compound; space group; system; functional; V/N [Å3/atom]; lab value
monoclinic Ag2VCl6; #14; -; r2SCAN+U+rVV10; 21.4; -
Rb2SiSb2; Ibam; +1% biaxial strain in the (010) plane; HSE06; 40.3; -
hexagonal ScZrS3; #188; -; r²SCAN; 22.0; -
trigonal Pb3Sn3S4Se2; #156; uniaxial strain ∥ [0001]: -1%; LDA; 24.5; -
tetragonal La5Au4In; #123; -; r²SCAN; 27.6; -
rhombohedral Li3Tm3ZrSe8; #166; -; r²SCAN; 23.6; -
Cs2NaZnF6; Fm-3m; -; HSEsol; 16.1; -
HfZrS3Te; P3m1; +0.75% biaxial strain in the (0001) plane; rVV10; 25.1; -
triclinic PtSnO3(CO3); #1; -; r2SCAN+rVV10; 11.3; -
monoclinic Pt2NiAg3; #12; -; r²SCAN; 15.3; -
rhombohedral Nb2Mn3Pt; #166; -; r²SCAN; 15.3; -
rock-salt NaF; #225; -; PET-OMATPES (a learned potential that was trained on r2SCAN), at its own relaxed structure and not DFT's; 11.9; volume 12.49 Å³/atom (341 K, diffraction)
tetragonal WO3; #130; uniaxial strain ∥ [110]: -3%; r²SCAN; 13.1; unstrained WO3 (P4/ncc): volume 13.74 Å³/atom (diffraction)
trigonal NiAlAsSe; #156; -; r2SCAN+rVV10; 18.7; -
monoclinic GdAg3Br6; #5; -; r2SCAN+rVV10; 27.9; -
rhombohedral YNb2Fe9; #166; -; r²SCAN; 14.0; -
hexagonal Ti6MoSb2; #189; -; r²SCAN; 18.2; -
cubic Mg3B2N4; #199; -; r²SCAN; 12.6; -
francisite (BiCu3O2(SeO3)2Cl); -; -; BLYP; 16.3; volume 14.73 Å³/atom (diffraction)
rhombohedral Li2HfTeO6; #146; -; HSE06; 10.6; -
rhombohedral MgTi2O4; #160; -; r²SCAN; 10.9; -
tetragonal VFeGa; #107; -; HSEsol; 11.8; -
Cu3Au-type PtCu3; -; -; LDA; 11.9; -
cubic La12Co6Zn; #204; -; r²SCAN; 27.4; -